Computed values

| Formula | Space group | Case | experiment | Method | Result |
|---|---|---|---|---|---|
| Th2BiSb | P4/mmm | - | - | r2SCAN, harmonic | ratio of the lowest phonon gap's upper edge to its lower (1 if there is no gap) by r2SCAN 1.11; zero-point energy by r2SCAN 17.2 meV per atom; vibrational entropy at 298 K by r2SCAN 192.4 J/(mol K) |
| CsRb2Ag3Sb2 | R3m | element: Rb | - | r2SCAN, harmonic, at constant volume | harmonic heat capacity at 298 K by r2SCAN 196.8 J/(mol K) |
| CaPtGe | Pnma | element: Ge | - | a learned potential, harmonic, at constant volume, on a structure that the potential relaxed and DFT didn't | harmonic heat capacity at 298 K by a learned potential 71.4 J/(mol K) |
| Bi2O2BrCl3 | Cm | - | - | PET-MAD, harmonic (on a structure that the potential relaxed and DFT didn't) | ratio of the lowest phonon gap's upper edge to its lower (1 if there is no gap) by a learned potential 1.23; zero-point energy by a learned potential 34.3 meV per atom; vibrational entropy at 298 K by a learned potential 289.6 J/(mol K); harmonic heat capacity at 298 K by a learned potential 181.6 J/(mol K) |
| MgAgSb | P4/mmm | - | - | PET-MAD, harmonic (on a structure that the potential relaxed and DFT didn't) | ratio of the lowest phonon gap's upper edge to its lower (1 if there is no gap) by a learned potential 1.03; zero-point energy by a learned potential 20.5 meV per atom; vibrational entropy at 298 K by a learned potential 133.5 J/(mol K); harmonic heat capacity at 298 K by a learned potential 72.6 J/(mol K) |
| CoPt3O6 | Cmmm | element: Co | - | harmonic phonons (r2SCAN+U, with PBEsol+U's Born charges) | ratio of the lowest phonon gap's upper edge to its lower (1 if there is no gap) by r2SCAN+U 1.08; zero-point energy by r2SCAN+U 73.5 meV per atom; vibrational entropy at 298 K by r2SCAN+U 180 J/(mol K); harmonic heat capacity at 298 K by r2SCAN+U 180 J/(mol K); mean frequency of Co's vibrations by r2SCAN+U 169 cm⁻¹; mean force constant of Co by r2SCAN+U 113 N/m |
| PbSnS2 | R-3m | - | - | PBEsol | lowest optical phonon at the zone centre (negative if imaginary) 47.01 cm⁻¹; mean linear thermal expansion coefficient at 300 K 20.76 10⁻⁶/K; thermal expansion coefficient across the c axis at 300 K 22.44 10⁻⁶/K; thermal expansion coefficient along the c axis at 300 K 17.40 10⁻⁶/K; mean Grüneisen parameter at 300 K 2.315; heat capacity at constant pressure at 300 K 100.80 J/(mol K) |
| NaHoIn6 | P4/mmm | - | - | a learned potential, quasi-harmonic to first order, at constant pressure, on a structure that the potential relaxed and DFT didn't | heat capacity at constant pressure at 300 K by a learned potential 205.6 J/(mol K) |
| wurtzite aluminium nitride (AlN) | - | pressurized to 5 GPa | AlN (hexagonal, P63mc) at ambient pressure: standard entropy = 20.14 J/(mol K) (298 K) | PBEsol | entropy at 298.15 K 20.36 J/(mol K) |
| RbBeAuS2 | Cccm | - | - | r2SCAN, harmonic | ratio of the lowest phonon gap's upper edge to its lower (1 if there is no gap) by r2SCAN 1.12; zero-point energy by r2SCAN 40.9 meV per atom; vibrational entropy at 298 K by r2SCAN 168.5 J/(mol K) |
| LaInBr4 | I41/amd | - | - | PBEsol, harmonic | ratio of the lowest phonon gap's upper edge to its lower (1 if there is no gap) by PBEsol 1; zero-point energy by PBEsol 16.1 meV per atom; vibrational entropy at 298 K by PBEsol 295.2 J/(mol K) |
| MgAgBi | F-43m | - | - | PBEsol | lowest optical phonon at the zone centre (negative if imaginary) 118.0 cm⁻¹; mean linear thermal expansion coefficient at 300 K 16.83 10⁻⁶/K; mean Grüneisen parameter at 300 K 1.807; heat capacity at constant pressure at 300 K 75.12 J/(mol K); entropy at 298.15 K 131.04 J/(mol K) |
| rock-salt CaTe | Fm-3m | - | standard entropy = 80.8 J/(mol K) (298 K) | PBEsol | mean linear thermal expansion coefficient at 300 K 15.58 10⁻⁶/K; mean Grüneisen parameter at 300 K 1.479; heat capacity at constant pressure at 300 K 49.22 J/(mol K); entropy at 298.15 K 80.98 J/(mol K) |
| Nowotny–Juza lithium zinc nitride (LiZnN) | - | - | - | LDA | lowest optical phonon at the zone centre (negative if imaginary) 356.0 cm⁻¹; mean linear thermal expansion coefficient at 300 K 12.27 10⁻⁶/K; mean Grüneisen parameter at 300 K 1.533; heat capacity at constant pressure at 300 K 57.03 J/(mol K); entropy at 298.15 K 51.39 J/(mol K) |
| Al2PAs | R3m | - | - | PBEsol | lowest optical phonon at the zone centre (negative if imaginary) 61.49 cm⁻¹; mean linear thermal expansion coefficient at 300 K 3.595 10⁻⁶/K; mean Grüneisen parameter at 300 K 0.520; heat capacity at constant pressure at 300 K 85.72 J/(mol K); entropy at 298.15 K 96.76 J/(mol K) |
| KScH2O | P4/mmm | - | - | PBEsol, harmonic | ratio of the lowest phonon gap's upper edge to its lower (1 if there is no gap) by PBEsol 1.49; zero-point energy by PBEsol 88.1 meV per atom; vibrational entropy at 298 K by PBEsol 96.5 J/(mol K); harmonic heat capacity at 298 K by PBEsol 85.5 J/(mol K) |
| Pb2BrCl3 | R3m | - | - | r2SCAN+rVV10, harmonic | ratio of the lowest phonon gap's upper edge to its lower (1 if there is no gap) by r2SCAN 1; zero-point energy by r2SCAN 18.6 meV per atom; vibrational entropy at 298 K by r2SCAN 286.8 J/(mol K) |
| 2H-silver gallate (AgGaO2) | - | - | - | PET-OMAD-S (machine-learned potential) | lowest optical phonon at the zone centre (negative if imaginary) 33.01 cm⁻¹; mean linear thermal expansion coefficient at 300 K 8.575 10⁻⁶/K; thermal expansion coefficient across the c axis at 300 K 11.14 10⁻⁶/K; thermal expansion coefficient along the c axis at 300 K 3.442 10⁻⁶/K; mean Grüneisen parameter at 300 K 1.321; heat capacity at constant pressure at 300 K 81.12 J/(mol K) |
| Cu3Au-type Pt3Sn | - | pressurized to 6 GPa | - | PET-OMAD-S (machine-learned potential) | lowest optical phonon at the zone centre (negative if imaginary) 98.52 cm⁻¹; mean linear thermal expansion coefficient at 300 K 11.78 10⁻⁶/K; mean Grüneisen parameter at 300 K 3.153; heat capacity at constant pressure at 300 K 100.04 J/(mol K); entropy at 298.15 K 164.32 J/(mol K) |
| ScYN2 | R3m | - | - | PBEsol | lowest optical phonon at the zone centre (negative if imaginary) 112.0 cm⁻¹; mean electronic relative permittivity 6.822; mean linear thermal expansion coefficient at 300 K 3.857 10⁻⁶/K; mean Grüneisen parameter at 300 K 0.745; heat capacity at constant pressure at 300 K 78.44 J/(mol K); entropy at 298.15 K 76.68 J/(mol K) |
| In2AlAs3 | I-4m2 | - | - | PBEsol | lowest optical phonon at the zone centre (negative if imaginary) 50.26 cm⁻¹; mean linear thermal expansion coefficient at 300 K 4.769 10⁻⁶/K; mean Grüneisen parameter at 300 K 0.591; heat capacity at constant pressure at 300 K 139.98 J/(mol K); entropy at 298.15 K 211.98 J/(mol K) |
| BEL (La2Be2O5) | C2/c | - | - | PBEsol, harmonic, at constant volume | harmonic heat capacity at 298 K by PBEsol 161.1 J/(mol K) |
| SrCoO3 | P63/mmc | double counting: following, kelvin: 600 | SrCoO3 (Pm-3m): Sommerfeld coefficient = 45.7 mJ/(mol K²) (from the heat capacity, on a polycrystal) | PBEsol+DMFT at 600 K, paramagnetic | gap of the paramagnet by DMFT 0.0 eV; mass enhancement by DMFT 2.7; electronic heat capacity coefficient γ by DMFT, per formula unit 53.2 mJ/(mol K²); paramagnet's largest lasting local moment along one axis by DMFT 0.9 μB; largest instantaneous local moment along one axis by DMFT 1.57 μB |
| InBAs2 | P-4m2 | - | - | PBEsol | lowest optical phonon at the zone centre (negative if imaginary) 69.05 cm⁻¹; mean linear thermal expansion coefficient at 300 K 5.571 10⁻⁶/K; mean Grüneisen parameter at 300 K 0.759; heat capacity at constant pressure at 300 K 87.64 J/(mol K); entropy at 298.15 K 117.00 J/(mol K) |